At the r2SCAN+rVV10 level, amorphous Si20B19.2O45N15.8 (remark: a learned potential made the glass) shows a harmonic c_V at 500 K of 1.08 J/(g K) and a harmonic c_V at 600 K of 1.16 J/(g K).
At the r²SCAN level, NaLuMo2O8 (I-4, No. 82) shows a mean Bader charge on sodium atoms of 0.90 e, a mean Bader charge on lutetium atoms of 2.32 e, a mean Bader charge on molybdenum atoms of 2.77 e and a mean Bader charge on oxygen atoms of -1.10 e.
According to r²SCAN, the vacancy–vacancy complex (VSe–VSe) in ZnSe has a (2+/4+) level relative to the valence band maximum of 0.10 eV and a (0/2+) level relative to the valence band maximum of 1.03 eV.
According to r2SCAN+rVV10, antifluorite Na2O(111) grown on hexagonal MgTe(10-10) has an interfacial work of separation of 0.47 J/m², a shortest nearest-neighbor distance across the interface of 1.88 Å and an interface dipole of -1.53 eV.
At the r2SCAN+rVV10 with HSE06 band edges level, a cubic PtP2(100)/perovskite CaSnO3(010) junction shows a hole barrier from PtP2 into CaSnO3 of 2.43 eV and an electron barrier from CaSnO3 into PtP2 of -0.0170 eV.
According to HSE06, the Cl–N complex (ClS–NS) in molybdenite (MoS2) (P6_3/mmc, No. 194) has an E_bind (> 0 is attractive) for Cl_S^+ + N_S^- → (Cl_S–N_S)^0 of 0.71 eV and an E_bind (> 0 is attractive) for Cl_S^0 + N_S^- → (Cl_S–N_S)^- of 0.28 eV.
At the r²SCAN level, Bi6MgO4(AsO4)4 (P-1, No. 2) shows an energy offset between the first and second valence bands of 0.02 eV.
At the r²SCAN level, interstitial Ni in amorphous Si3N4 (mean over sites, Fermi level at the valence band's top, against fcc Ni) (remark: the same calculation in HSE06 failed its lab check in oxides; a learned potential made the glass) shows an E_f (q = +3) of 0.81 eV, an E_f (q = +2) of -0.02 eV, an E_f (q = +1) of 0.33 eV and an E_f (q = 0) of 1.72 eV.
According to r²SCAN, MgZnGa5 (P4/mmm) has an unscreened plasma energy of the conduction electrons of 9.24 eV, a lowest unscreened intraband plasma energy over electric-field directions of 9.11 eV, a lowest volume plasmon energy E_p of 13.49 eV, a negative of the ratio of the real to the imaginary part of the permittivity at 633 nm of 1.2, a solar absorptance α_s (opaque) of 15 % and a T_lum (film thickness 10 nm) of 9 %.
According to r2SCAN+rVV10, NiTe2/1L PdSe2 has an unrelaxed separation energy per unit area of 0.332 J/m², a vertical distance between the monolayer and the surface of 3.09 Å, a work function Φ of the contact of 4.66 eV and a vacuum-level shift ΔE_vac upon sheet adsorption of 0.0616 eV.
According to PBE0, Y2Mo4O15 (P2_1/c, No. 14) has a mean atomic volume of 16 Å³/atom. Experiment gives it a volume of 15.79 Å³/atom (293 K, diffraction).
At the r2SCAN+rVV10 level, BaSr2CaTe4 (P2/m, No. 10) shows a C44 of 30.7 GPa, a C55 of 30.7 GPa, a C66 of 22.7 GPa, a C15 of -10.6 GPa, a C25 of 10.7 GPa and a C35 of 0.0 GPa.
According to r²SCAN, RaPaO2N (P4/mmm, No. 123) has an energy above the convex hull of 0.0 meV atom⁻¹, an atomization energy per atom of 6.57 eV atom⁻¹, a ρ_calc of 9.43 g/cm³ and a formation energy with SOC of -2.926 eV atom⁻¹.
At the r2SCAN shifted to the HSE06 gap level, Ca3Si2As4 (P2_1/c, No. 14) shows a calculated onset energy in excess of the band gap E_g of 0.60 eV, a direct absorption onset at α = 10 μm⁻¹ of 2.37 eV, a linear absorption coefficient (direct transitions, 589 nm) of 2.0 per μm and an ideal PCE at 0.5 μm absorber thickness (direct transitions only) of 15.3 %.
According to r²SCAN, Pd4Au4In (I4/mmm, No. 139) has an imaginary part of the interband dielectric function at 3 eV of 10 and an imaginary part of the interband dielectric function at 5 eV of 5.4.
At the r²SCAN level, Pb2YSbO6 (C2/c, No. 15) shows an energy offset between the first and second valence bands of 0.02 eV.